compound & symmetry & measured & method & remark & enthalpy of formation [eV per atom] \\
\hline
Sc$_{5}$Ga$_{3}$ & P6$_{3}$/mcm & formation enthalpy -475 kJ/mol (by high-temperature direct synthesis calorimetry) & PBE0 & - & -0.58 \\
La$_{2}$SiO$_{4}$ & Pm & - & r²SCAN & - & -3.28 \\
CaLaMn$_{4}$As$_{4}$ & P4/mmm & - & LDA & doubtful: it includes the strain energy of another functional's geometry & -0.37 \\
Sr$_{2}$Au$_{6}$In & P-3m1 & - & r²SCAN & - & -0.60 \\
NaSnIrH$_{6}$ & P3m1 & - & r2SCAN+rVV10 & - & -0.13 \\
Cs$_{3}$Cr$_{2}$H$_{9}$ & P6$_{3}$/mmc & - & r²SCAN & - & -0.25 \\
Ga$_{4}$SnC$_{4}$ & P6$_{3}$mc & - & r²SCAN & - & 0.56 \\
BaPtZnGa$_{2}$ & I-4m2 & - & rMS-RPBEl & - & -0.52 \\
Ni$_{2}$Cu & Immm & - & r²SCAN & - & 0.06 \\
LaLuP$_{2}$ & Imma & - & MACE-MPA-0 (machine-learned potential) & - & -1.53 \\
Gd$_{4}$Ti$_{3}$O$_{12}$ & P-1 & - & r²SCAN & - & -3.59 \\
TaIr3In2 & P4/mmm & - & r²SCAN & - & -0.35 \\